Measurements on Na6Mg2C4SO16 (Fd-3m, 232 atoms per cell, diffraction) yield a unit-cell volume of 2686 Å³.

By experiment, one obtains for C7H11NO3S (Cc, Z = 4, 150 K, diffraction) a unit-cell volume of 791.2 Å³.

By experiment, one obtains for Fe (Im-3m, 2 atoms per cell, 10 K, diffraction) a unit-cell volume of 23.27 Å³.

By experiment, one obtains for PrFe4As12 (filled skutterudite, LaFe4P12 type, Im-3, Z = 2, single crystal, single-crystal x-ray diffraction) a unit-cell volume of 573.9 Å³.

Measurements on TmSi2Pt2 (I4/mmm, Z = 2, diffraction) yield a unit-cell volume of 167.3 Å³.

Measurements on C14H10CdN6S2 (P-1, Z = 1, 294 K, diffraction) yield a unit-cell volume of 398.9 Å³.

By experiment, one obtains for Co (P63/mmc, 2 atoms per cell, diffraction) a unit-cell volume of 22.16 Å³.

By experiment, one obtains for SrFBiS2 (tetragonal LaOBiS2-type, P4/nmm, Z = 2, powder, 300 K, synchrotron X-ray PDF refinement) a unit-cell volume of 229.8 Å³.